1. triclinic C1 O8 Ti3 (P1): HISS volume 19.1 Å3/atom
2. Ba3SrSn4O12 (Pmmm): r²SCAN Fröhlich α (electrons) 1.45, polaron binding energy for electrons 79 meV, polaronic electron mass 0.27 m0, valence-band Fröhlich constant 4.39, polaron binding energy for holes 249 meV, average LO phonon energy 53 meV
3. Y4Al2O9 (P21/c), (011) surface: r²SCAN specific surface energy 1.42 J/m²
4. Ti5Ge3 (P63/mcm): r²SCAN+D4 formation energy per atom -0.77 eV per atom; vs expt.: formation enthalpy = -558 kJ/mol (by the third law with an estimated entropy, at 298 K, by Knudsen effusion mass spectrometry)
5. triclinic C9 F5 N1 (P-1): r²SCAN+D3(BJ) electron effective mass 1.68 m0
6. rhombohedral intermetallic Ba2IrCu (R3m): r²SCAN+SOC formation energy per atom -0.17 eV per atom
7. orthorhombic intermetallic Ca2Pb (Pnma), In at the Pb position (InPb), under the most favorable growth conditions for the defect: r²SCAN with HSE06 band edges defect formation energy at the valence band maximum (q = 0) 0.16 eV, defect formation energy at the valence band maximum (q = -1) 0.17 eV
8. n = 3 Ruddlesden-Popper Ca4Mn3O10: r²SCAN+U hull distance 7 meV atom⁻¹, density 4.37 g/cm³
9. monoclinic intermetallic W5Cu (C2/m): GGA-PBEsol lowest q = 0 optical phonon frequency ν_opt (minus sign if imaginary) -40.32 1/cm
10. Mg5ZrTa3 (C2/m), C2/m order with 43% unlike pairs: GGA-PBEsol volume 20.2 Å3/atom
11. monoclinic Cd1 Ga1 In1 Se2 Te2 (C2): MACE-MPA-0 (machine-learned potential) volume 32.5 Å3/atom
12. KCaF3 (Pnma): r²SCAN calculated direct band gap 7.67 eV; vs expt.: band gap = 10.86 eV
13. trigonal intermetallic CaAgZn2Al2 (P-3m1): r²SCAN Zn–Al nearest-neighbor distance 2.52 Å, Ag–Al nearest-neighbor distance 2.81 Å, Ca–Zn nearest-neighbor distance 3.17 Å
14. monoclinic Ca4 F2 O3 (C2/m): r²SCAN Fröhlich α (electrons) 2.68, polaron binding energy for electrons 180 meV, polaronic electron mass 0.98 m0, valence-band Fröhlich constant 6.80, average LO phonon energy 65 meV
15. CuAl2-type FeSn2: r²SCAN shear modulus of elasticity 61.2 GPa, Young modulus 147 GPa, Poisson ratio 0.20, density 8.45 g/cm³, B 81.3 GPa, elastic anisotropy (universal index) 0.22
16. orthorhombic gallium telluride Ga2Te5 (Pnnm): strained cells' levels (r²SCAN, without spin-orbit coupling) hole deformation potential 1.8 eV